crystal; symmetry; system; measured; method; result
BaCaNi; #11; +1% uniaxial deformation along [100]; -; r²SCAN; atomic volume 35.4 A^3/atom
wadsleyite (Mg2SiO4); #74; -; -; r²SCAN; "phonon contribution to the Helmholtz free energy (T = 50 K) 89 meV atom⁻¹; phonon contribution to the Helmholtz free energy (T = 100 K) 88 meV atom⁻¹; phonon contribution to the Helmholtz free energy (T = 200 K) 84 meV atom⁻¹; phonon contribution to the Helmholtz free energy (T = 298 K) 75 meV atom⁻¹; phonon contribution to the Helmholtz free energy (T = 600 K) 14 meV atom⁻¹; phonon contribution to the Helmholtz free energy (T = 1000 K) -120 meV atom⁻¹"
Ba3MgGeN4; #52; -; -; r²SCAN; low-frequency dielectric constant 22.3
K2Sn3I8; C2/m; -; -; r2SCAN+rVV10; "distance to the convex hull 31 meV atom⁻¹; E_coh 2.69 eV/atom; ρ 4.13 g/cm^3; spin-orbit-corrected formation energy per atom -0.837 eV/atom"
La2PoO2; #139; -; -; r²SCAN; "electron DOS mass mde 4.3 mₑ; conduction-band effective DOS at 300 K 2.2e+20 cm⁻³; energy separation to the next conduction band 0.23 eV; hole effective mass 0.50 mₑ; hole DOS mass mdh 2.9 mₑ; valence-band effective DOS at 300 K 1.2e+20 cm⁻³"
RbLiCeCl6; #163; -; -; r2SCAN+rVV10; atomic volume 30.9 A^3/atom
C16H18O2; #43; -; -; r2SCAN+rVV10; "main component Vzz of the EFG tensor at O 17.5 ×10²¹ V/m²; EFG asymmetry parameter η at the O site 0.69; modulus of the oxygen nuclear quadrupole coupling e²Qq/h 10.8 MHz; highest pure quadrupole resonance frequency of oxygen 3.02 MHz"
Ag6SiO4(SO4); #141; F_i; -; r2SCAN, against HSE06's band edges; "acceptor CTL w.r.t. VBM 0.04 eV; depth of the deepest CTL from the closest band edge 0.04 eV"
ordered Zr0.5Ti0.5S2; #164; -; -; r2SCAN+rVV10; incompressibility 39 GPa
Fe6Ga2Al; C2/m; (100) surface, 7.9 Å film; -; r2SCAN+rVV10; calculated band gap 0.00 eV
Sc2V3O8; #2; -; -; r2SCAN+U; net spin moment 0.00 μB per atom
SrScTiPt2; #119; -; -; r²SCAN; size of the spin moment per titanium atom with spin-orbit interaction included 0.37 Bohr magnetons
CaAl2SiO6; #15; -; CaAl2SiO6 (alloy, C2/c): Debye temperature = 820 K (calorimetric, T^3 law applied to the lowest-temperature adiabatic heat capacities); r²SCAN; "Pugh's ductility index (B/G) 1.82; longitudinal wave velocity 6.24 km s⁻¹; transverse acoustic velocity 3.51 km s⁻¹; mean sound speed 3.91 km s⁻¹; Debye temperature 488 K; minimum phonon thermal conductivity 1.3 W/m·K"
Sc2Pd3Au4; #12; -; -; r²SCAN; "orbital-resolved DOS at EF for Sc 3d (eV⁻¹ per Sc atom) 0.74; orbital-resolved DOS at EF for Pd 4d (eV⁻¹ per Pd atom) 0.20; orbital-resolved DOS at EF for Au 5d (eV⁻¹ per Au atom) 0.079"
C16H28N6O16U2; #2; -; -; r2SCAN+rVV10; calculated band gap 2.02 eV
Zr6CO2; #162; -; -; r²SCAN; "color coordinate L* 73; a* 2; CIELAB b* (+ yellow, − blue) 0.00; CIELAB chroma 2"